Simulation summary

Within r2SCAN+rVV10, RbTlS5 (Cm) is found to have a theoretical band-gap energy of 1.6 eV. Within r2SCAN+D3(BJ), KNaPH (P3m1) (+3% uniaxial strain along [11-20]) is found to have a theoretical band-gap energy of 1.5 eV. Within vdW-DF2, Mg2NiGaO6 (R3) ((0001) plane strained biaxially by -1%) is found to have a theoretical band-gap energy of 0.0 eV. Within DFT (r2SCAN), Zr8C2N (C2/m) is found to have a theoretical band-gap energy of 0.0 eV. Ta5NiRu6 (Immm) was studied in DFT (r2SCAN), where its theoretical band-gap energy equals 0.0 eV. LiMo3O(PO4)3 (P21/m) was studied in r2SCAN+U, where its theoretical band-gap energy equals 1.2 eV. Within hybrid DFT (HSE06), C10H14Cl3NO5 (P21) is found to have a theoretical band-gap energy of 4.9 eV. ordered In0.6Ga0.4As (Imm2) was studied in hybrid DFT (HSE06), where its theoretical band-gap energy equals 0.6 eV. AgNi2F6 (P42/mnm) was studied in r2SCAN+U, where its theoretical band-gap energy equals 0.4 eV. Within DFT (r2SCAN), Ba2SiO2S2 (P21/m) is found to have a theoretical band-gap energy of 3.6 eV. AgCNS (R3m) (+1.5% [1-100] uniaxial strain) was studied in DSH, where its theoretical band-gap energy equals 4.9 eV. In the lab, AgCNS (C2/c) shows a band gap of 3.4 eV (powder, nanostructure, diffuse reflectance). Within DFT (r2SCAN), Y4Rh2Pt (R-3m) is found to have a theoretical band-gap energy of 0.0 eV. Within r2SCAN+rVV10, In2SnI2Cl2 (Immm) is found to have a theoretical band-gap energy of 1.5 eV. Zr3Ge3N8 (R-3m) was studied in GLLB-SC, where its theoretical band-gap energy equals 2.8 eV. Within DFT (r2SCAN), ordered Mo1.5W0.5O3 (R3) is found to have a theoretical band-gap energy of 0.0 eV. Li8Mg4Hg3ZnP8 (P-4) was studied in DFT (r2SCAN), where its theoretical band-gap energy equals 1.5 eV.